DFT results

We ran DFT-r2SCAN on the dilute limit of Ti doping in full-Heusler Co2FeAl (remark: it replaces Fe) and found that its solution energy E_sol at solute saturation is 0.22 eV, its solute relaxation volume is 3.8 Å³ per solute atom and its solute magnetic moment is -0.5 μB.
We ran r2SCAN+rVV10 on monoclinic As2Se3 (P21/c) (-3% uniaxial strain along [001]) and found that its mean atomic volume is 26.1 Å³ per atom. Experiment gives unstrained As2Se3 (P21/c) a volume of 25.93 Å³/atom (diffraction).